ZrSnSb (Fddd, #70); r2SCAN meta-GGA; calculated E_gap 0.00 eV
Sr3Al2O6 (R-3, #148); r2SCAN meta-GGA; formation energy from the elements -3.18 eV atom⁻¹; vs experimental value: Sr3Al2O6 (Pa-3): formation enthalpy = -3544.7 kJ/mol (298 K)
Ca5Mg4Rh4 (I4/m, #87); r2SCAN meta-GGA; electronic density of states at the Fermi level N(EF) 0.38 per eV per atom
Ga2Te3 (Cc, #9); r2SCAN meta-GGA (remark: without LO-TO splitting); maximum zone-center phonon frequency (no LO-TO splitting) 237 cm⁻¹
Co2NiCu3 (P3m1, #156); EAM (force field); cell volume per atom 11.5 Å³/atom
ordered Hf0.25Zr0.75O2 (P1, #1), niobium-on-zirconium substitution, site 1a at 0.53 1.0 0.5; DD-RSH-CAM; (+1/0) defect level above the top of the valence band 4.16 eV; (+1/0) defect level below the bottom of the conduction band 2.39 eV; (0/-1) defect level above the top of the valence band 4.71 eV; (0/-1) defect level below the bottom of the conduction band 1.84 eV
Cu2Sb-type MnAlGe (P4/nmm, #129), indium-on-aluminum substitution, 1 in 8; HSE06 hybrid DFT; electronic DOS in a window of about ±0.4 eV centered on the Fermi energy 0.285 states/eV per atom; spin polarisation near the Fermi level -12.02 %; total spin magnetic moment of the cell 29.83 μ_B; largest atomic spin magnetic moment 3.961 μ_B
KH2TeCl8 (P-1, #2); r2SCAN+rVV10; D(EF) with spin-orbit interaction 0.26 per eV per atom
CdIn4P4Se (R3m, #160); r2SCAN meta-GGA (remark: signs depend on the cell's orientation); NLO coefficient d33 88.8 pm/V; NLO coefficient d22 -63.1 pm/V; NLO coefficient d31 -46.4 pm/V
La5RuIn (P4/mmm, #123); r2SCAN meta-GGA; cell volume per atom 30.8 Å³/atom
Cr5Al8 (R3m); PBEsol+DMFT; largest local d moment surviving at long times in the paramagnet 2.075 μ_B; largest instantaneous d-shell magnetic moment 2.812 μ_B
CuCN2 (R-3m, #166), -1.5% uniaxial strain along [0001]; TM; cell volume per atom 10.0 Å³/atom; vs experimental value: unstrained CuCN2 (Cmcm): volume = 10.86 Å³/atom (diffraction)
Ca4BiTe2Br (I4/mmm), at 1 GPa; HSE06 hybrid DFT (remark: without LO-TO splitting); maximum zone-center phonon frequency (no LO-TO splitting) 188 cm⁻¹
Te in place of Ge at the interface of NiGe(001) on Ge(001), 1.03×10¹⁴ per cm²; HSE06 hybrid DFT (remark: the Fermi level reaches a band edge; a coarse k-mesh; an idealized interface; the same calculation in r2SCAN failed its lab check); change in n-type Schottky barrier height (doped − undoped) -0.03 eV
SrPdSn4 (Cmcm); r2SCAN meta-GGA; ε″ (interband, 0.5 eV) 110; ε″ (interband, 0.75 eV) 67; ε″ (interband, 1 eV) 43; ε″ (interband, 1.25 eV) 34; ε″ (interband, 1.5 eV) 33; ε″ (interband, 2 eV) 20
TaPt2 on 3C-SiC(001); r2SCAN with HSE06 band edges (remark: this method failed its lab check); electron barrier height 0.58 eV; hole barrier height 1.65 eV
FeNiAu2 (P4mm), Pd substituting for Ni, 1 in 8; r2SCAN meta-GGA (remark: doubtful: it relaxed to a cell whose proportions differ from the given one's by over 8%); electronic DOS in a window of about ±0.4 eV centered on the Fermi energy 0.520 states/eV per atom; spin polarisation near the Fermi level -49.10 %; total spin magnetic moment of the cell 31.36 μ_B; largest atomic spin magnetic moment 3.273 μ_B
KLi4NbO5 (P-1), Ti on Nb's site; r2SCAN with HSE06 band edges; zero-phonon energy for electron capture at a centre of charge 0 4.21 eV; relaxation energy for electron capture in charge state 0 1.36 eV; ⟨ħω⟩ (e⁻ capture, initial q = 0) 62 meV; lower bound on the Huang–Rhys factor S for electron capture in charge state 0 22.0; emission peak energy for radiative electron capture in charge state 0 2.85 eV
Rb2CoI4 (P21/m, #11); r2SCAN+U+rVV10; magnitude of the Co spin magnetic moment with spin-orbit coupling 2.57 μ_B
Zn2InGa3O8 (R-3m, #166); r2SCAN+D3(BJ)-ATM (remark: doubtful); directional harmonic mean hole mass ⟨1/mh*⟩⁻¹ 1.965 mₑ
Al40O60 glass (at.%), sulfur-on-oxygen substitution; HSE06 hybrid DFT (remark: this method failed its lab check; a learned potential made the glass; the carrier often lies away from the defect; often metastable); σ[ε(0/-1)] over sites, level referenced to the VBM 0.40 eV
La7In (Fm-3m, #225); r2SCAN meta-GGA; plasma energy ħω_p 3.10 eV; rms band velocity at the Fermi level 3.24 ×10⁵ m/s; product of electrical resistivity ρ and carrier mean free path λ 17.5 ×10⁻¹⁶ Ω m²
V2OF5 (P1, #1); r2SCAN+U shifted to the HSE06 gap; long-wavelength refractive index 1.82; ion-clamped dielectric constant 3.32; index of refraction at 589 nm 1.93; birefringence Δn at long wavelengths 0.355; birefringence at 589 nm 0.476; Abbe number 7.8
TiZn2Si (P4/mmm, #123); r2SCAN meta-GGA; ε″ (interband, 0.5 eV) 22; ε″ (interband, 0.75 eV) 21; ε″ (interband, 1 eV) 15; ε″ (interband, 1.25 eV) 13; ε″ (interband, 1.5 eV) 15; ε″ (interband, 2 eV) 19
Mn3Al2Si4 (Cmcm, #63), double counting: fixed, bands: pbesol, kelvin: 600; PBEsol+DMFT at 600 K with a fixed double counting; percentage of magnetic-ion-derived states at the poorer edge of the DMFT gap Eg, reported as 0 if Eg is zero or set by a wide band 0.00 %
C6H6N2S (P21/c, #14); r2SCAN+rVV10; bulk elastic modulus 13 GPa
AlTaO4 (Pbcn), interstitial Al; r2SCAN with HSE06 band edges (remark: further charges may be stable); (+3/+2) defect level above the top of the valence band 4.19 eV; (+3/+2) defect level below the bottom of the conduction band 0.76 eV
CdSnS3 (Pnma); HISS; calculated E_gap 1.09 eV
Sr3Sc2O6 (I4/mmm), O vacancy, site 8g at 0 0.5 0.08; r2SCAN with HSE06 band edges (remark: further charges may be stable); (+2/+1) defect level above the top of the valence band 2.88 eV; (+2/+1) defect level below the bottom of the conduction band 1.17 eV; (+1/0) defect level above the top of the valence band 3.65 eV; (+1/0) defect level below the bottom of the conduction band 0.39 eV
CaFe2As2 (I4/mmm, #139), (001) surface, half a plane of Ca termination above As; r2SCAN meta-GGA; specific surface energy 0.61 J/m²
PdAlF6 (P-1); r2SCAN meta-GGA; second-order elastic constant C44 65.6 GPa; second-order elastic constant C55 62.2 GPa; second-order elastic constant C66 43.5 GPa; second-order elastic constant C14 31.2 GPa; second-order elastic constant C15 -11.1 GPa; second-order elastic constant C16 5.9 GPa
VRh2Zn (Fm-3m, #225); r2SCAN meta-GGA; ε″ (interband, 0.5 eV) 73; ε″ (interband, 0.75 eV) 47; ε″ (interband, 1 eV) 28; ε″ (interband, 1.25 eV) 28; ε″ (interband, 1.5 eV) 29; ε″ (interband, 2 eV) 27